1. ordered Ge0.75Si0.25 (Pmma): DFT (PBEsol) lowest optical phonon at the zone centre (negative if imaginary) 68.37 cm⁻¹
2. La4PtTe2S (P2/m), (001) surface, ending in half a plane of Te over La: r2SCAN+rVV10 outer atoms move out from slab middle (Te) -0.10 Å
3. O5V2 (P21/c): r2SCAN and r2SCAN+rVV10 electronic permittivity 4.37, ionic permittivity 4.91, refractive index 2.09, birefringence 0.336, reflectance below the gap 0.125, electronic polarisability 12.4 Å³ per formula unit; vs lab value: O5V2 (Pmmn): electronic permittivity = 4, refractive index = 2.42
4. C14H24N2NiO15P4 (C2/c), at 1.5 GPa: DFT (r2SCAN) magnetic moment 0.03 μB per atom
5. Zr(10-10)–MoSe2 monolayer interface: r2SCAN+rVV10 with HSE06 band edges (remark: the sheet didn't stay whole; this method failed a lab check: a barrier's change between two contacts, against spectra) electron barrier 0.835 eV, hole barrier 0.97 eV
6. Fe6SnV5 (Immm): DFT (r2SCAN) electrons per atom (filled shells, Sn 5p) 3.4, band centre from the Fermi level (filled shells, Sn 5p) -4.14 eV
7. L12 Fe3Pt: hybrid DFT (HSE06) volume 13.5 Å³ per atom; vs lab value: volume = 14.49 Å³/atom (diffraction)
8. Ba3ZnSi3 (Imm2): DFT (r2SCAN) elastic constant (C44) 23.4 GPa, elastic constant (C55) 15.0 GPa, elastic constant (C66) 35.3 GPa
9. BiNa3Pu2Te6 (C2/m): r2SCAN+rVV10 shifted to the HSE06 gap refractive index at 589 nm (nearly perpendicular to the ab plane) 2.79, refractive index at 589 nm (at 32° from a) 3.06, refractive index at 589 nm (at 32° from b) 3.13
10. CuSn3Sr (I4mm): DFT (r2SCAN) plasma frequency 5.08 eV, rms Fermi velocity 10.1 ×10⁵ m/s, resistivity times mean free path 21.1 ×10⁻¹⁶ Ω m², lowest plasma frequency 2.22 eV, highest plasma frequency 6.02 eV, resistivity times mean free path along best axis 15.6 ×10⁻¹⁶ Ω m²
11. F6K5Na (C2/m): r2SCAN shifted to the HSE06 gap refractive index at long wavelengths 1.39, electronic permittivity 1.93, refractive index at 589 nm 1.39, birefringence at long wavelengths 0.000, birefringence at 589 nm 0.000, Abbe number 100
12. Ir6TaW (P-6m2), -1% biaxial strain in the (0001) plane: BEEF-vdW density of states within about 0.2 eV of the Fermi level 0.510 states/eV per atom, energy relative to the unstrained cell 6.712 meV/atom, mean in-plane stress, positive in tension -7.004 GPa
13. C16H13BrFN3O2S (P-1): r2SCAN+rVV10 electron effective mass 4.90 electron masses
14. PtSi2 (Fm-3m): WC density of states within about 0.2 eV of the Fermi level 0.301 states/eV per atom, mean Fermi velocity 6.548 10⁵ m/s
15. scheelite-type AsLaO4, magnesium atom occupying a lanthanum lattice site, in the growth that favours it most: r2SCAN with HSE06 band edges formation energy with Fermi level in mid gap 1.11 eV
16. Rh4AuAl5 (P4/mmm): DFT (r2SCAN) mean Bader basin volume (Rh) 21.9 Å³, mean Bader basin volume (Au) 23.4 Å³, mean Bader basin volume (Al) 5.4 Å³